Task: estimate the r2SCAN+rVV10 result for BaGaN [Pmma, orthorhombic].
Answer: electrons per atom (filled shells, N 2p) 4.4 and band centre from the Fermi level (filled shells, N 2p) -2.21 eV

Task: estimate the r2SCAN+rVV10 with HSE06 band edges result for Rh(100) on top of Ba₃GeO(010) (remark: this method failed a lab check: a barrier's change between two metals on one substrate).
Answer: electron barrier 1.03 eV and hole barrier -0.454 eV

Task: estimate the r2SCAN result for Hf₄Al₂CN [P3̄m1, trigonal].
Answer: bulk modulus 154 GPa

Q: What does PBEsol give for Cd replacing Sc (site 2 of 3) in monoclinic scandium oxide (1 in every 18 substituted) (remark: doubtful: the moment doesn't fit the electron count, so bands are partly filled on this k-mesh)?
A: The net spin moment of the cell is 0.824 μB and the largest spin moment on one atom is 0.160 μB.

Q: What does r2SCAN+rVV10 give for FrHS₃ [P2₁, monoclinic]?
A: The field gradient Vzz (Fr) is -9.04 ×10²¹ V/m², the field gradient's asymmetry (Fr) is 0.83, the field gradient Vzz (H) is 1.25 ×10²¹ V/m², the field gradient's asymmetry (H) is 0.13, the quadrupole coupling size (H) is 0.086 MHz and the highest NQR line (H) is 0.068 MHz.

Q: What does r2SCAN give for RhSi₄ [P3₁21, trigonal]?
A: The interband ε2 (0.5 eV) is 32, the interband ε2 (0.75 eV) is 29, the interband ε2 (1 eV) is 18, the interband ε2 (1.25 eV) is 20, the interband ε2 (1.5 eV) is 18 and the interband ε2 (2 eV) is 23.

Q: What does r2SCAN give for Cs₂NaAs₃O₉ [P2₁3, cubic]?
A: The volume is 19.2 Å³ per atom.

In the lab, unstrained PtNi3 (Cu3Au type, Pm-3m) shows a saturation moment per atom of 0.415 μB (0 K, ordered state).
Task: estimate the r2SCAN result for L12 PtNi3 [Pm-3m] (+2.4% shear strain between [110] and [001]).
Answer: net magnetic moment 0.70 μB per atom

Task: estimate the r2SCAN+rVV10 result for Cs2CaI3Br [Immm].
Answer: field gradient Vzz (Cs) -1.39 ×10²¹ V/m², field gradient's asymmetry (Cs) 0.23, quadrupole coupling size (Cs) 0.115 MHz, highest NQR line (Cs) 0.025 MHz, field gradient Vzz (Ca) -0.81 ×10²¹ V/m² and field gradient's asymmetry (Ca) 0.37

Q: What does r2SCAN+rVV10 give for C₂H₄CdCl₂N₄ [P2₁/c, monoclinic]?
A: The electrons per atom (filled shells, H 1s) is 0.5, the band centre from the valence band top (filled shells, H 1s) is -7.48 eV, the electrons per atom (filled shells, Cl 3p) is 5.7 and the band centre from the valence band top (filled shells, Cl 3p) is -1.33 eV.

Task: estimate the r2SCAN result for Pt5Ge [C2/m].
Answer: unscreened plasma energy of free electrons 3.18 eV, least unscreened plasma energy over polarisations 2.92 eV, plasmonic quality −ε1/ε2 at 633 nm 0.37, sunlight absorbed by an opaque piece 33 %, daylight through a 10 nm film 20 % and mean interband ε2 from 800 to 2500 nm 64

Task: estimate the r2SCAN result for TiV5W2 [I4/mmm].
Answer: log moment slope with log volume 5.84 and hydrostatic bulk modulus 198 GPa

Q: What does PBEsol+D3 give for cubic rubidium magnesium chloride?
A: The lowest optical phonon at the zone centre (negative if imaginary) is 82.29 cm⁻¹.

Q: What does r2SCAN+rVV10 give for RbSc₂Cl₆ [C2/m, monoclinic]?
A: The electron density of states mass is 6.6 m_e, the effective density of conduction states at 300 K is 4.3e+20 per cm³, the distance to the next conduction band of its spin is 0.05 eV, the hole mass is 12 m_e, the hole density of states mass is 11 m_e and the effective density of valence states at 300 K is 9.7e+20 per cm³.

Task: estimate the r2SCAN result for Fe8Co [I4/mmm].
Answer: highest mode slope 2.6 cm-1/GPa, highest mode Gruneisen parameter 1.63, least Gruneisen parameter of modes from 50 cm-1 1.4 and bulk modulus 182 GPa

Q: What does r2SCAN give for ScZnIn [P6₃/mmc, hexagonal]?
A: The field gradient Vzz (Zn) is 3.38 ×10²¹ V/m², the field gradient's asymmetry (Zn) is 0.03, the quadrupole coupling size (Zn) is 9.97 MHz, the highest NQR line (Zn) is 2.99 MHz, the field gradient Vzz (In) is 12.4 ×10²¹ V/m² and the field gradient's asymmetry (In) is 0.01.

Experimentally, Cu2O(SeO3) (P213) has a saturation moment per atom of 0.1429 μB (single crystal, 2 K, SQUID magnetometry).
Q: What does r2SCAN give for Cu2O(SeO3) [P21/c]?
A: The net magnetic moment is 0.00 μB per atom.

Q: What does vdW-DF3-opt2 give for tungsten sulfoselenide [P6̄m2, hexagonal]?
A: The density is 8.54 g/cm³ and the energy above competing phases is 12 meV/atom.

Task: estimate the r2SCAN result for an AuAlS₂(112̄0) slab [P6₃/mmc, hexagonal] (top layer AuAlS₂, then AuAlS₂).
Answer: outer atoms move out from slab middle (Au) -0.15 Å, outer atoms move out from slab middle (S) 0.15 Å and outer atoms move out from slab middle (Al) -0.37 Å

Task: estimate the r2SCAN+rVV10 result for Li₂Pt₄GeSi [P4/mmm, tetragonal].
Answer: net magnetic moment 0.00 μB per atom

Q: What does r2SCAN with spin–orbit coupling give for electrons in the conduction band of MgGa₄O₇ [C2/c, monoclinic]?
A: The Seebeck coefficient at 900 K (doping 1e+18 per cm³) is -495 μV/K, the Seebeck coefficient at 900 K (doping 1e+19 per cm³) is -300 μV/K and the Seebeck coefficient at 900 K (doping 1e+20 per cm³) is -127 μV/K.

Task: estimate the derived from G0W0 from HSE06 result for InGeSe₃ [R3̄, rhombohedral].
Answer: widening of HSE06's gap by G0W0 0.33 eV

Task: estimate the r2SCAN+rVV10 result for KPb₂I₅ [I4/mcm, tetragonal].
Answer: energy above hull 8 meV/atom, cohesive energy 2.77 eV/atom, density 5.96 g/cm³ and formation energy with spin-orbit coupling -0.897 eV/atom

Q: What does r2SCAN give for Y₃Co₄Si₄ [I4̄3m, cubic]?
A: The nearest neighbours (Co–Si) is 2.22 Å and the nearest neighbours (Y–Si) is 2.90 Å.